Calculated properties

r2SCANh gives orthorhombic tin(II) sulfide (Pnma) a low-frequency dielectric constant of 21.7. In the lab, it shows a static permittivity of 32 (orthorhombic, distorted NaCl).

DFT (r2SCAN) gives 2H-carborundum a low-frequency dielectric constant of 10.0. In the lab, SiC (4H, P63mc) shows a static permittivity of 9.66 (300 K).

DFT (r2SCAN) gives wurtzite boron monophosphide (uniaxial strain ∥ [0001]: -3.6%) a low-frequency dielectric constant of 8.8. Measurements on unstrained BP (F-43m) find a static permittivity of 11.

r2SCAN+D3(BJ) gives orthorhombic cadmium diphosphide (uniaxial strain ∥ [010]: -1.5%) a low-frequency dielectric constant of 10.4.

r2SCAN and r2SCAN+rVV10 predicts that Br$_3$InK (P$\bar{3}$) has a low-frequency dielectric constant of 7.2.

DFT (r2SCAN) predicts that NaAg3O2 (Ibam) has a low-frequency dielectric constant of 8.0.

DFT (r2SCAN) gives CdZn3S4 (P-4m2) a low-frequency dielectric constant of 8.8.

r2SCAN+D3(BJ) predicts that Cd$_2$CsKOSe$_2$ (Cm) has a low-frequency dielectric constant of 10.5.

r2SCAN+U and HSE06 gives CaFe2Si4O12 (C2) a low-frequency dielectric constant of 8.8.

PBEsol+U gives Cu4O3 (I41/amd) a low-frequency dielectric constant of 8.6.

r2SCAN+D3(BJ)-ATM predicts that BaO$_6$SiTe (P$\bar{6}$c2) has a low-frequency dielectric constant of 8.7.

DFT (r2SCAN) gives ordered AgScS$_{1.5}$Se$_{0.5}$ (C2) (+2% biaxial strain parallel to (001)) a low-frequency dielectric constant of 9.1.

DFT-PBEsol predicts that Au$_2$Rb$_2$Te$_4$Th (C2/m) (remark: doubtful) has a low-frequency dielectric constant of 13.4.

DFT-PBEsol gives AsO$_3$Y (R3m) a low-frequency dielectric constant of 7.4.

r2SCAN+U and HSE06 gives LaCrSbO6 (Cc, no. 9) a low-frequency dielectric constant of 17.9.

DFT (r2SCAN) gives Bi$_2$FO$_4$Tl (C2/m) a low-frequency dielectric constant of 39.5.